tetragonal C$_4$OZr$_8$ (space group #115) | r²SCAN (remark: without LO-TO splitting) | top zone-centre optical mode: 578 cm^-1
Sc3Mg3Pd2 (space group P-62m) | r²SCAN | resistivity–mean free path product along the worst axis: 17.3 ×10⁻¹⁶ Ω m²
triclinic F$_8$KSn$_2$V (space group #2) | r2SCAN+U+rVV10 | μ$_{0M}$: 0.13 T
D03 LaMg$_3$ (110) on a tetragonal BaMoO$_4$ (112) substrate | r2SCAN+rVV10 with HSE06 band edges (remark: this method failed a lab check: a barrier's change between two metals on one substrate) | n-SBH: 0.430 eV | p-SBH: 5.10 eV
ScCo4Zn8 (space group I4/mmm) | r²SCAN | site-projected magnetic moment of Sc: 0.03 μ_B | site-projected magnetic moment of Co: 1.54 μ_B
B2 YAg (110) on top of trigonal HfS$_2$ (0001) | r2SCAN+rVV10 (remark: this method failed a lab check: work of separation) | work of separation: 1.55 J/m2
P21/c As2S3(010) on P-3m1 Ge2Sb2Te5(0001) | r2SCAN+rVV10 with HSE06 band edges | E$_v$(film) - E$_v$(substrate): -1.41 eV | E$_c$(film) - E$_c$(substrate): 0.97 eV
orthorhombic O$_2$Ti$_3$VZr$_2$ (space group #44) | r²SCAN | mean atomic volume: 14.4 Å3/atom
triclinic C$_{24}$H$_{24}$Cl$_6$Cu$_2$N$_4$O$_8$ (space group #2) | r2SCAN+rVV10 | convex hull distance ΔE$_{hull}$: 301 meV atom⁻¹ | cohesive energy of the solid: 4.70 eV per atom | theoretical density: 1.86 g/cm3
C15 Rh$_2$Sm | RPBE | formation enthalpy: -0.67 eV per atom [lab value: formation enthalpy = -0.6789 eV/atom (direct synthesis calorimetry at 1273 K)]
cubic Cl$_6$Cs$_2$ErNa (space group #225), substitutional zirconium on the erbium site (Zr$_{\mathrm{Er}}$), at the defect's most favorable μ limit | r2SCAN+rVV10 with HSE06 band edges | formation energy ΔE$_f$ with the Fermi level at the center of the bandgap: -0.63 eV
monoclinic strontium gallate (SrGa$_2$O$_4$) (space group #14) | r2SCAN with spin–orbit coupling | energy separation of the spin-split valence bands: 0.00 meV | valence-band spin-splitting coefficient α: 0.00 eV Å | CB spin splitting: 0.00 meV | conduction-band spin-splitting coefficient α: 0.00 eV Å
ZnBeS2 (space group Pna21) | r²SCAN | maximum thickness-shear electromechanical coupling coefficient k²: 0.1 % | maximum effective transverse piezoelectric coefficient e$_{31}$,f: 0.06 C/m2 | max. energy harvesting FoM: 0.1 GPa
triclinic As$_2$BeMgP$_2$Sn$_2$ (space group #1), +1% biaxial strain parallel to (001) | HSE06 | lattice parameter along the a axis: 5.755 angstrom | b-axis lattice constant: 5.761 angstrom | c: 6.989 angstrom | theoretical density: 4.233 g/cm3 | ⟨d$_{NN}$⟩: 2.357 angstrom | min. Be–1NN distance: 2.208 angstrom
cubic Al$_3$GaN$_4$ (space group #215), nitrogen-on-gallium antisite defect (N$_{\mathrm{Ga}}$) | r2SCAN with HSE06 band edges | zero-phonon energy for electron capture at a centre of charge +1: 2.42 eV | E$_{rel}$ (e⁻ capture at q = +1): 1.10 eV | average vibrational quantum for electron capture by a centre of charge +1: 54 meV | lower bound on the HR factor for electron capture at charge +1: 20.5 | classical barrier for electron capture by multiphonon emission at a center of charge +1: 0.39 eV | PL peak position for radiative electron capture by the +1 charge state: 1.32 eV
monoclinic BiLaS$_3$ (space group #11) | r2SCAN with spin–orbit coupling (remark: The undoped crystal's own electrons and holes change the coefficient by 10 μV/K or more up to 10¹⁸ per cm³ at 900 K, and the second set's often at heavier doping and lower temperature too. Those values hang on the gap, and on giving electrons and holes the same relaxation time. r2SCAN usually makes a gap too narrow. HSE06 gives these bands a gap of 1.32 eV) | ratio of electrical conductivity to relaxation time at 600 K without doping: 0.00040 ×10¹⁸ per Ω m s | ratio of electrical conductivity to relaxation time at 900 K without doping: 0.017 ×10¹⁸ per Ω m s
cubic CIn$_2$OSc$_6$ (space group #225) | r²SCAN | intensity reflection coefficient at 450 nm: 50 % | intensity reflection coefficient at 550 nm: 46 % | intensity reflection coefficient at 633 nm: 52 % | intensity reflection coefficient at 650 nm: 52 %
orthorhombic Co$_2$Mn$_3$O$_8$ (space group #31) | r2SCAN+U | total magnetic moment per atom: 0.23 Bohr magnetons per atom
cobalt triphosphide skutterudite | r2SCANh | formation enthalpy: -0.48 eV per atom [lab value: formation enthalpy = -65 kcal/mol, or -0.705 eV/atom (298 K)]
NiRh2O4 (space group I41/amd) | r2SCAN+U and HSE06 | frequency ω of the strongest infrared-active mode: 505 cm^-1 | maximum IR mode intensity: 2144 km/mol | total infrared intensity: 3974 km/mol | maximum polar LO phonon wavenumber: 641 cm^-1
rhombohedral NaO$_3$Pa (space group #161), (11$\bar{2}$0) face | r2SCAN+rVV10 | surface ionization potential: 5.71 eV
orthorhombic AuGaZn$_4$ (space group #74) | r²SCAN | intensity reflection coefficient at 450 nm: 77 % | intensity reflection coefficient at 550 nm: 76 % | intensity reflection coefficient at 633 nm: 75 % | intensity reflection coefficient at 650 nm: 75 %
rhombohedral As$_2$In$_2$O$_7$Sr (space group #155) | r²SCAN | ⟨V$_{Bader}$⟩(Sr): 18.7 Å3 | ⟨V$_{Bader}$⟩(In): 15.3 Å3 | ⟨V$_{Bader}$⟩(As): 21.3 Å3 | ⟨V$_{Bader}$⟩(O): 18.1 Å3
Y4CSeS2 (space group P2/m) | r²SCAN | interband part of Im ε(ω) at a photon energy of 0.5 eV: 38 | interband part of Im ε(ω) at a photon energy of 0.75 eV: 16 | interband part of Im ε(ω) at a photon energy of 1 eV: 8.2 | interband part of Im ε(ω) at a photon energy of 1.25 eV: 5.8 | interband part of Im ε(ω) at a photon energy of 1.5 eV: 6.0 | interband part of Im ε(ω) at a photon energy of 2 eV: 3.6
hexagonal Dy$_5$Tl$_3$ (space group #193) | r²SCAN | intensity reflection coefficient at 450 nm: 46 % | intensity reflection coefficient at 550 nm: 55 % | intensity reflection coefficient at 633 nm: 52 % | intensity reflection coefficient at 650 nm: 51 %
KEuGeS4 (space group P21), on the r2SCAN+rVV10 structure | HSE06 | calculated band gap: 0.73 eV [lab value: band gap = 1.71 eV (monoclinic)]
monoclinic lanthanum niobate (LaNbO$_4$) (space group #13), calculated at 300 K | r²SCAN | intragrain lattice thermal conductivity along a for a grain size of 100 nm: 3.7 W/(m·K) | lattice thermal conductivity along the b axis within a single 100 nm grain: 3.1 W/(m·K) | phonon thermal conductivity in the c direction inside one 100 nm grain: 4.2 W/(m·K)
monoclinic Ag$_2$CdSSiTe$_3$ (space group #8) | r2SCAN and r2SCAN+rVV10 | largest linear electro-optic coefficient: 9.33 pm/V | maximum electro-optic figure of merit n³r: 225 pm/V | largest n³r divided by the dielectric constant along the field: 20.1 pm/V
orthorhombic C$_2$H$_{10}$CrN$_2$O$_4$ (space group #19) | HSE06 | calculated band gap: 4.76 eV
orthorhombic AlLaPdZn$_2$ (space group #44) | r²SCAN | Pd quadrupolar coupling magnitude: 58.5 MHz | highest-frequency Pd NQR line: 16.8 MHz | aluminum electric field gradient (V$_{zz}$): -1.42 ×10²¹ V/m² | asymmetry parameter η of the Al EFG tensor: 0.61 | Al quadrupolar coupling magnitude: 5.03 MHz | highest-frequency Al NQR line: 1.42 MHz
monoclinic bismuth titanate (Bi$_4$Ti$_3$O$_{12}$) (space group #7) | r²SCAN | powder SHG coefficient: 7.49 pm/V | largest nonlinear optical coefficient d with fundamental and second harmonic polarised in the same direction: 16.0 pm/V | nonlinear optical Miller delta δ$_M$: 0.052 pm/V
monoclinic Pd$_2$TiZr (space group #11) | r²SCAN | Zr 4d PDOS at E$_F$ (states/eV/Zr atom): 0.97 | Ti 3d PDOS at E$_F$ (states/eV/Ti atom): 1.18 | Pd 4d PDOS at E$_F$ (states/eV/Pd atom): 0.19